Computed values

At the r2SCAN with spin–orbit coupling level, electrons in TlTmSe2 (thallium thulium selenide) (space group R-3m) shows a thermopower at 900 K for a doping level of 1e+18 cm⁻³ of -736 μV K⁻¹, a thermopower at 900 K for a doping level of 1e+19 cm⁻³ of -546 μV K⁻¹, a thermopower at 900 K for a doping level of 1e+20 cm⁻³ of -349 μV K⁻¹ and a thermopower at 900 K for a doping level of 1e+21 cm⁻³ of -166 μV K⁻¹. As measured, MnTiO3 (R-3) has a volume of 10.89 Å³/atom (diffraction). According to PBEsol, pyrophanite (MnTiO3) (space group R-3) has a mean atomic volume of 10.5 Å^3/atom. According to MACE-MPA-0 (machine-learned potential), Sc2VAlN (scandium vanadium aluminum nitride) (space group P4/mmm) has a softest optical mode frequency at q = 0 (negative if unstable) of 152.7 cm^-1. According to HSE06, C26H27NO4 (space group P1) has a theoretical lowest direct bandgap of 4.46 eV and a theoretical SOC-corrected band gap of 4.46 eV. At the r2SCAN+rVV10 level, HgSnSe (mercury tin selenide) (space group Cmme) shows a 450 nm reflectance of 59 %, a 550 nm reflectance of 57 %, a 633 nm reflectance of 54 % and a 650 nm reflectance of 54 %. At the SevenNet-l3i5 (machine-learned potential) level, MnRhCoAl (space group F-43m) shows a ν_VRH of 0.379, an isotropic aggregate VP of 5.405 km s⁻¹, a S-wave velocity of the polycrystalline material of 2.389 km s⁻¹ and a Debye temperature from elastic constants of 342.1 K. According to r2SCAN with spin–orbit coupling, Cu2HgGeSe2S2 (space group C2) (remark: The undoped crystal's own electrons and holes change the coefficient by 10 μV/K or more up to 10¹⁹ per cm³ at 300 K, up to 10²⁰ at 600 K and up to 10²⁰ at 900 K, and the second set's often at heavier doping and lower temperature too. Those values, of which some even have their sign reversed, hang on the gap, and on giving electrons and holes the same relaxation time. r2SCAN usually makes a gap too narrow. HSE06 gives these bands a gap of 0.74 eV) has an undoped Seebeck coefficient along the best-conducting direction at 300 K of -73 μV K⁻¹, an undoped Seebeck coefficient along the best-conducting direction at 600 K of -52 μV K⁻¹, an undoped Seebeck coefficient along the best-conducting direction at 900 K of -54 μV K⁻¹, a zero-doping Seebeck coefficient at 300 K in the second most conductive principal direction of -99 μV K⁻¹, a zero-doping Seebeck coefficient at 600 K in the second most conductive principal direction of -67 μV K⁻¹ and a zero-doping Seebeck coefficient at 900 K in the second most conductive principal direction of -66 μV K⁻¹. At the r2SCAN level, Ti12Zn3Sb (space group Pmmm) shows a mean Bader atomic volume of titanium of 14.2 Å³, a mean Bader atomic volume of zinc of 22.0 Å³ and a mean Bader atomic volume of antimony of 27.8 Å³. At the r2SCAN+U level, the O 1s core level of Ni3V2O8 (nickel vanadium oxide) (space group Cmce) shows a binding energy EB (E_VBM = 0) of 528.41 eV. According to r2SCAN, LaSc4Ag5 (space group P4/mmm) has an Ag 4d electron count per atom (filled states) of 9.7 and an occupied Ag 4d band center relative to the Fermi level of -5.30 eV. According to PET-OMat-S (machine-learned potential), Sr2NiO3Br (space group P4/nmm) has a softest optical mode frequency at q = 0 (negative if unstable) of 34.20 cm^-1. At the mBEEF level, intermetallic V2MoW (space group Pmmm) shows a density of states within about 0.4 eV of the Fermi energy of 0.907 states/eV per atom and a formation energy referenced to the Cmmm phases of VMo and VW of -0.214 meV/atom. At the r2SCAN level, the Sr 3d core level of apatite-type Sr5(PO4)3F (reference: strontium, in space group 225) shows a binding energy EB (E_VBM = 0) of 131.23 eV, a core-level shift of -2.97 eV, a core-level shift in the initial-state approximation of -5.25 eV and a core-level shift due to final-state effects of 2.28 eV. At the r2SCAN level, La4CuO7 (space group C2/m) (at 600 K) shows a cubic anharmonic force as a percentage of the harmonic force at classical thermal displacements of 21, a percent of heat-carrying phonon scattering due to four-phonon processes of 18 and a percentage of κ_lat carried by phonon coherences of 27. At the r2SCAN level, Cu3Sb(PO4)4 (space group Pm) shows a mean atomic volume of 11.3 Å^3/atom. At the r2SCAN+rVV10 level, GeSeS (space group Pmm2) shows a first-order pressure coefficient of the electronic gap of -63.4 meV/GPa, a theoretical derivative of the band gap with respect to ln V of 1.43 eV, a theoretical volume deformation potential of the minimum direct band gap of 1.43 eV and a bulk modulus B of 22.6 GPa.